{"formula": "Mg2PN3", "sg": "Cmc2_1", "case": "electrons in the conduction band", "xc": "HSE06+SOC", "Seebeck coefficient (1e+18 cm⁻³ doping, 600 K) [uV/K]": -486, "Seebeck coefficient (1e+19 cm⁻³ doping, 600 K) [uV/K]": -294, "Seebeck coefficient (1e+20 cm⁻³ doping, 600 K) [uV/K]": -152, "Seebeck coefficient (1e+21 cm⁻³ doping, 600 K) [uV/K]": -91}
{"formula": "β-Ga2O3", "sg": "C2/m", "case": "C dopant on an O site, 4i position, fractional coordinates 0.5, 0, 0.76", "xc": "r2SCAN with HSE06 band edges", "remark": "further charges may be stable", "transition level ε(1+/0) measured from the VBM [eV]": 1.94, "transition level ε(1+/0) measured down from the CBM [eV]": 2.24, "transition level ε(0/1−) measured from the VBM [eV]": 3.43, "transition level ε(0/1−) measured down from the CBM [eV]": 0.75}
{"formula": "BaPt2BiSb", "sg": "P2_1/m", "xc": "r2SCAN+rVV10", "mean Bader effective charge QB of Ba [e]": 1.31, "mean Bader effective charge QB of Pt [e]": -0.98, "mean Bader effective charge QB of Bi [e]": 0.28, "mean Bader effective charge QB of Sb [e]": 0.36}
{"formula": "Cs2Ce2HfSe6", "sg": "C2/m", "xc": "HSE06", "theoretical lowest direct bandgap [eV]": 2.86}
{"formula": "V2CrB2", "sg": "P4/mbm", "xc": "r2SCAN", "reflectance at 450 nm [%]": 54, "reflectance at 550 nm [%]": 53, "reflectance at 633 nm [%]": 55, "reflectance at 650 nm [%]": 55}
{"formula": "ZnGaON", "sg": "Pmc21", "xc": "derived from AMSET without the carriers' screening of phonons (r2SCAN's bands fitted to HSE06's, with spin-orbit coupling), and from the phonons' Boltzmann equation (r2SCAN)", "ZT_max (p-type, T = 300 K, calculated κph)": 0.0059}
{"formula": "film of Pt2Si(101) on ZnSiO3(110)", "xc": "r2SCAN+rVV10 with HSE06 band edges", "remark": "this method failed a lab check: a barrier's change between two metals on one substrate", "n-type barrier height [eV]": 2.16, "p-type barrier height [eV]": 3.39}
{"formula": "La3RhPt", "sg": "P2_1/m", "xc": "r2SCAN", "elastic stiffness C11 [GPa]": 79.4, "elastic stiffness C12 [GPa]": 41.6, "elastic stiffness C13 [GPa]": 43.8, "elastic stiffness C22 [GPa]": 96.3, "elastic stiffness C23 [GPa]": 49.3, "elastic stiffness C33 [GPa]": 74.5}
{"formula": "L12-ordered CrPt3", "case": "ε_biax = +1.5% in the (110) plane", "xc": "WC", "density of electronic states g(E) within roughly 0.2 eV on either side of the Fermi level [states/eV per atom]": 1.220, "⟨vF⟩ [10⁵ m/s]": 3.164, "spin polarization P close to the Fermi level [%]": 56.46, "maximum local spin moment [Bohr magnetons]": 2.691, "experiment": "unstrained CrPt3 (Pm-3m): ordered moment 2.88 μB (for Cr, polarized neutron diffraction)"}
{"formula": "Zr2Ru3Sb2", "sg": "R3m", "xc": "r2SCAN+SOC", "remark": "The undoped crystal's own electrons and holes change the coefficient by 10 μV/K or more up to 10¹⁸ per cm³ at 600 K and up to 10¹⁹ at 900 K, and the second set's often at heavier doping and lower temperature too. Those values hang on the gap, and on giving electrons and holes the same relaxation time. HSE06 gives these bands a gap of 1.15 eV", "intrinsic Saa(600 K) [uV/K]": 530, "intrinsic Saa(900 K) [uV/K]": 386, "thermopower S (undoped, c direction, 600 K) [uV/K]": 433, "thermopower S (undoped, c direction, 900 K) [uV/K]": 310}
{"formula": "MoRh2Al", "sg": "P4/mmm", "xc": "HSE06", "remark": "doubtful: it includes the strain energy of another functional's geometry", "E_form [eV/atom]": -0.77}
{"formula": "Co2MnPaO6", "sg": "P1", "xc": "HSE06", "size of the largest magnetic moment inside any manganese atomic sphere [Bohr magnetons]": 3.36, "size of the largest magnetic moment inside any cobalt atomic sphere [Bohr magnetons]": 2.57}
{"formula": "Na2Cd2PoO6", "sg": "C2/m", "xc": "r2SCAN", "mean Bader effective charge QB of Na [e]": 0.88, "mean Bader effective charge QB of Cd [e]": 1.27, "mean Bader effective charge QB of Po [e]": 2.91, "mean Bader effective charge QB of O [e]": -1.20}
{"formula": "YNiGa2", "sg": "Cmcm", "xc": "r2SCAN", "phonon energy at 50% accumulation of the 77 K electrical resistivity [meV]": 13}
{"formula": "CuAu(101) on MgSiN2(010) (β-NaFeO2 structure)", "xc": "r2SCAN+rVV10", "interfacial spacing d [Å]": 2.00}
{"formula": "(HCl)2(Br2)", "sg": "P-1", "xc": "HSE06", "theoretical band gap Eg [eV]": 3.59}
{"formula": "largely disordered CaNb on amorphous HfSiO4 with 7 O/nm² between them", "xc": "r2SCAN with HSE06 band edges", "remark": "a learned potential made the glass; doubtful", "p-type barrier height [eV]": 5.142}
{"formula": "phenacite-type Zn2GeO4", "xc": "r2SCAN", "linear pressure coefficient of Eg [meV/GPa]": 30.0, "theoretical dE_g/d ln V [eV]": -3.65, "theoretical logarithmic volume derivative of the minimum direct bandgap [eV]": -3.65, "modulus of hydrostatic compression [GPa]": 122, "experiment": "bulk modulus 117.8 GPa (powder, 295 K, synchrotron X-ray diffraction in a diamond anvil cell)"}
{"formula": "amorphous lanthanum silicon hafnium aluminum oxide (La0.62Si0.23Hf0.09Al0.06O1.66)", "xc": "r2SCAN+rVV10", "remark": "a learned potential made the glass", "k_min(300 K) in the Cahill-Pohl model [W/(m·K)]": 0.79, "high-temperature amorphous limit of thermal conductivity (Cahill–Pohl) [W/(m·K)]": 0.86, "longitudinal acoustic (LA) sound velocity vLA [km s⁻¹]": 4.73, "transverse sound velocity [km s⁻¹]": 2.38}
{"formula": "Sr3Mg4", "sg": "I4/mmm", "xc": "r2SCAN", "volume-normalized absorption cross section of a small nanosphere in water (400–700 nm) [μm²/μm³]": 29, "volume-normalized absorption cross section of a small nanosphere in water (700–1350 nm) [μm²/μm³]": 5.4}
{"formula": "CdTe", "case": "P dopant on a Te site next to an As dopant on a Te site", "xc": "r2SCAN", "remark": "a lower state of As_Te–P_Te(+1) may be missing", "transition level ε(2+/1+) measured from the VBM [eV]": -0.13, "transition level ε(1+/2−) measured from the VBM [eV]": 0.22}
{"formula": "ordered In0.25Ga0.75As", "sg": "P-43m", "case": "(2 1 0) surface, terminated by As over InGa, from the bulk band edges", "xc": "HSE06", "surface IP [eV]": 4.79}
{"formula": "Cu15AuAl16Se24S8", "sg": "P1", "xc": "B3LYP", "cell volume per atom [Å³ per atom]": 22.1}
{"formula": "LaYAuZn", "sg": "F-43m", "xc": "r2SCAN", "real part of the dielectric function at 633 nm": -2.9, "ε″(633 nm)": 13}